Calculated properties

r²SCAN run on pyrochlore dysprosium ruthenate (remark: 4f levels left out; 4f moments left out) finished: gap slope with pressure = -3.6 meV/GPa, computed gap slope with log volume = 0.76 eV, computed least direct gap slope with log volume = 0.76 eV, log moment slope with log volume = 0.39, hydrostatic bulk modulus = 213 GPa
r²SCAN run on potassium pyrovanadate (C2/m) finished: energy above hull = 0.0 meV/atom, cohesive energy = 4.98 eV/atom, density = 2.72 g/cm³
r²SCAN+rVV10 shifted to the HSE06 gap run on manganese phosphorus triselenide (C2/m) finished: computed onset above band gap = 0.14 eV, onset of direct absorption at 10 per μm = 2.90 eV, direct absorption at 589 nm = 0.00 per μm, efficiency of an ideal solar cell 0.5 μm thick by direct absorption = 13.5 %
GGA-PBEsol run on In6NP4As (R3), +2% biaxial strain in the (0001) plane finished: volume = 24 Å³/atom
r²SCAN+U run on K2CoCl2F2 (C2/m) finished: nearest neighbours (Co–F) = 1.92 Å, nearest neighbours (K–F) = 2.54 Å, nearest neighbours (Co–Cl) = 2.58 Å
r²SCAN with HSE06 band edges run on monoclinic bismuth oxide, Li in an interstitial position, under the most favorable growth conditions for the defect (remark: further charges may be stable) finished: formation energy with Fermi level at valence band top (charge +1) = -1.19 eV
r²SCANh, of the electrons alone, at long wavelengths run on barium tantalum niobium oxide BaTaNbO6 (P2/m) finished: birefringence = 0.206, refractive index = 2.115
r²SCAN+rVV10 run on F-43m GaP(110)/P63/mmc CuAlO2(10-10) junction finished: work of separation = 0.75 J/m², shortest distance across = 2.03 Å, interface dipole = 0.44 eV
TM run on GaB2As3 (P63mc), +1% equibiaxial strain in (0001), other strain components zero (remark: doubtful: the gap is so narrow that the bands may be crossed or inverted) finished: computed band gap = 0.0 eV
r²SCAN run on Sc-Co-Pt compound Sc5CoPt4 (P4/mmm) finished: largest spin moment within a sphere = 1.52 μB
LDA run on hafnium zirconium oxide Hf3ZrO8 (P-4m2) (remark: doubtful: it includes the strain energy of another functional's geometry) finished: formation energy = -3.9 eV/atom
r²SCAN run on LiCdPO4 (Pna21) finished: electron mass (along c) = 0.43 m_e, electron mass (along a) = 0.43 m_e, electron mass (along b) = 0.58 m_e
r²SCAN+rVV10 run on uranium trioxide (Cmcm) finished: formation energy = -3.1 eV/atom [observed: UO3 (γ): formation enthalpy -292.4 kcal/mol (298 K, solution calorimetry)]
r²SCAN+rVV10 run on C18H28CuF2N4O6 (P-1) finished: electron density of states mass = 13 m_e, effective density of conduction states at 300 K = 1.2e+21 per cm³, distance to the next conduction band of its spin = 0.53 eV, distance to the conduction bottom of the other spin = 0.53 eV, hole density of states mass = 11 m_e, effective density of valence states at 300 K = 9.5e+20 per cm³
r²SCAN run on gadolinium yttrium oxide Gd3Y5O12 (P1) finished: density = 6.04 g/cm³, energy above competing phases = 1 meV/atom, cohesive energy = 7.15 eV/atom
vdW-DF3-opt2 run on TaN (P-62m) finished: volume = 11 Å³/atom [observed: volume 11.34 Å³/atom (diffraction)]